{"compound": "K2CdPb", "space_group": "Cmcm", "method": "r2SCAN meta-GGA", "E above hull [meV per atom]": 0.0, "crystal binding energy relative to isolated atoms [eV/atom]": 1.67, "density [g/cc]": 4.26, "ΔE_f with SOC [eV/atom]": -0.292}
{"compound": "triclinic BaAgHgF6", "space_group": "P1", "method": "r2SCAN meta-GGA", "effective density of states in the valence band at 300 K [cm^-3]": 2.2e+21, "spacing between the uppermost valence band and the next one of like spin [eV]": 0.69, "ΔE to VB top of opposite spin [eV]": 0.48}
{"compound": "In3TiAl2Sb6", "space_group": "Pmm2", "method": "optB88-vdW", "calculated band-gap energy [eV]": 0.00}
{"compound": "triclinic ordered CrSb0.25P1.75", "space_group": "P1", "method": "DFT (PBEsol)", "DOS near E_F (about ±0.4 eV) [states/eV per atom]": 0.448}
{"compound": "ordoñezite (zinc antimonate)", "method": "vdW-DF-cx", "atomic volume [Å³ per atom]": 11.5, "observed": "volume 11.19 Å³/atom (diffraction)"}
{"compound": "hexagonal SrPdAg4", "space_group": "P-6m2", "system": "neutral Sr vacancy, 36-atom supercell", "method": "HSE03", "DOS near E_F (about ±0.4 eV) [states/eV per atom]": 0.240}
{"compound": "orthorhombic CsTbMo2O8(010) slab", "space_group": "Pccm", "method": "band alignment in G0W0 (on r2SCAN's bands)", "remark": "4f levels left out", "G0W0 ionization potential of the most stable surface [eV]": 6.34, "depth of the G0W0 conduction band minimum below the vacuum level at the most stable surface [eV]": 0.45}
{"compound": "Ag2ZnSiS4", "space_group": "Pc", "system": "Cl substituting for S (site 2 of 4), 1 in 16", "method": "OFR2", "calculated largest spacing between adjacent energy levels near the Fermi level [eV]": 1.487, "calculated gap between the highest occupied and lowest unoccupied levels [eV]": 0.000, "observed": "undoped Ag2ZnSiS4 (monoclinic, Pc): band gap 3.28 eV (direct)"}
{"compound": "cubic CuIn8O8(331) slab", "space_group": "Fm-3m", "method": "r2SCAN meta-GGA", "workfunction [eV]": 3.93}
{"compound": "tetragonal BaSrCl2F2", "space_group": "P4mm", "method": "r2SCAN shifted to the HSE06 gap", "static index of refraction (electronic only)": 1.68, "electronic contribution to the dielectric constant": 2.81, "n at 589 nm": 1.69, "birefringence in the long-wavelength limit": 0.012, "optical anisotropy Δn (589 nm)": 0.013, "reciprocal dispersive power": 59}
{"compound": "Sr4CaAu5", "space_group": "P4/mmm", "method": "r2SCAN meta-GGA", "color coordinate L*": 70, "CIE 1976 a* coordinate": 14, "CIELAB b*": 20, "CIELAB chroma": 25}
{"compound": "hexagonal HfZr5Se6", "space_group": "P-62m", "method": "HSE06 hybrid DFT", "DOS near E_F (about ±0.4 eV) [states/eV per atom]": 0.290, "VRH shear modulus G [GPa]": 44.98, "modulus of elasticity (Hill average) [GPa]": 118.5, "stiffness matrix element C11 [GPa]": 148.2, "stiffness matrix element C12 [GPa]": 96.28, "stiffness matrix element C13 [GPa]": 72.84}
{"compound": "antiferroelectric potassium cyanide", "method": "LAK", "remark": "in the model cell's axes, which needn't be the real crystal's", "stiffness matrix element C11 [GPa]": 33.7, "stiffness matrix element C12 [GPa]": 4.7, "stiffness matrix element C13 [GPa]": 26.9, "stiffness matrix element C33 [GPa]": 39.6, "stiffness matrix element C44 [GPa]": 3.3, "stiffness matrix element C66 [GPa]": 4.6}
{"compound": "rhombohedral In4GaAl2As7", "space_group": "R3m", "method": "r2SCAN+D3(BJ)-ATM", "calculated largest spacing between adjacent energy levels near the Fermi level [eV]": 0.411, "calculated gap between the highest occupied and lowest unoccupied levels [eV]": 0.411}
{"compound": "tetragonal NaMgSb", "space_group": "P4/nmm", "method": "r2SCAN+rVV10", "E above hull [meV per atom]": 0.0, "crystal binding energy relative to isolated atoms [eV/atom]": 2.56, "density [g/cc]": 3.46, "ΔE_f with SOC [eV/atom]": -0.644}
{"compound": "hexagonal calcium digermanide", "space_group": "P63mc", "method": "r2SCAN meta-GGA", "elastic constant C11 [GPa]": 114, "elastic constant C12 [GPa]": 37.2, "elastic constant C13 [GPa]": 30.2, "elastic constant C33 [GPa]": 94.0, "elastic constant C44 [GPa]": 42.1}
{"compound": "cubic Mg3TiNi2", "space_group": "Fd-3m", "method": "r2SCAN meta-GGA", "unscreened intraband plasma energy [eV]": 2.67, "lowest plasmon energy [eV]": 12.99, "opaque-surface solar absorptance α_sol [%]": 40, "light transmittance τ_v of a 10 nm layer [%]": 14, "average interband ε₂ between 800 and 2500 nm": 35}
{"compound": "triclinic C13H10F3NO2", "space_group": "P-1", "method": "r2SCAN+rVV10", "energy spacing of the two uppermost valence bands [eV]": 0.10}
{"compound": "monoclinic NaFeAuI5", "space_group": "C2/c", "method": "r2SCAN+U+rVV10", "E above hull [meV per atom]": 93, "density [g/cc]": 4.82, "ΔE_f with SOC [eV/atom]": -0.436}
{"compound": "danburite (CaSi2B2O8)", "system": "neutral B vacancy, B-rich limit", "method": "r2SCAN meta-GGA", "energy of formation with atoms fixed at their unrelaxed positions [eV]": 12.45, "ΔM_net [μ_B]": 1}
{"compound": "orthorhombic LaCoCuAl5", "space_group": "Imm2", "method": "r2SCAN meta-GGA", "color coordinate L*": 80, "CIE 1976 a* coordinate": -2, "CIELAB b*": -1, "CIELAB chroma": 3}
{"compound": "orthorhombic Cr5Fe3", "space_group": "Cmmm", "method": "r2SCAN meta-GGA", "calculated band-gap energy [eV]": 0.00}
{"compound": "orthorhombic V2RuSi", "space_group": "Ama2", "method": "r2SCAN meta-GGA", "average QTAIM charge of V [e]": 0.83, "average QTAIM charge of Ru [e]": -0.98, "average QTAIM charge of Si [e]": -0.67}
{"compound": "rhombohedral ordered InP0.125As0.875", "space_group": "R3m", "system": "substitutional Zn on the In site (site 8 of 8), x_Zn = 4.17%", "method": "r2SCAN meta-GGA", "calculated gap between the highest occupied and lowest unoccupied levels [eV]": 0.000}
{"compound": "orthorhombic Sc2AuAl", "space_group": "Amm2", "method": "r2SCAN meta-GGA", "⟨V_Bader⟩(Sc) [Å3]": 12.4, "⟨V_Bader⟩(Au) [Å3]": 32.5, "⟨V_Bader⟩(Al) [Å3]": 23.1}
{"compound": "tetragonal Ni4Be2Zn", "space_group": "I4mm", "method": "DFT (PBEsol)", "formation enthalpy [eV/atom]": -0.35}
{"compound": "monoclinic BaAg2SiTe2Se2", "space_group": "C2", "method": "r2SCAN+rVV10 and r2SCAN", "longitudinal piezoelectric e constant maximised over direction [C/m²]": 0.51, "magnitude of the hydrostatic piezoelectric coefficient d_h [pC/N]": 9.8, "max. longitudinal piezo voltage constant g [mV m/N]": 146, "max. thickness-mode k² [%]": 4.6, "largest effective transverse piezoelectric coefficient of a clamped film [C/m²]": 0.54, "energy harvesting figure of merit in the optimum orientation [GPa]": 2.0}
{"compound": "FeSn(0001) [P6/mmm] grown on BaTe3(100) [P-421m]", "method": "r2SCAN+rVV10", "d_min (film–substrate) [Å]": 2.50, "interfacial dipole shift [eV]": 0.10}
{"compound": "C10H8ClN3O4", "space_group": "P-1", "method": "r2SCAN+rVV10 shifted to the HSE06 gap", "refractive index n_a at 589 nm": 1.52, "refractive index at 589 nm nearly normal to the ab plane": 2.06, "principal refractive index at 589 nm (25° from b)": 2.51}
{"compound": "monoclinic RbAgInF6", "space_group": "C2", "method": "HSE06 hybrid DFT", "calculated min. direct gap [eV]": 2.91}
{"compound": "monoclinic RbKTl2Br4", "space_group": "P2/m", "method": "r2SCAN+rVV10 shifted to the HSE06 gap", "static index of refraction (electronic only)": 1.87, "electronic contribution to the dielectric constant": 3.50, "n at 589 nm": 1.93, "birefringence in the long-wavelength limit": 0.001, "optical anisotropy Δn (589 nm)": 0.001, "reciprocal dispersive power": 22}
{"compound": "orthorhombic KNa2IrN2", "space_group": "Pnnm", "method": "r2SCAN meta-GGA", "Ir–N nearest-neighbor distance [Å]": 1.78, "Na–N nearest-neighbor distance [Å]": 2.38, "K–N nearest-neighbor distance [Å]": 2.99}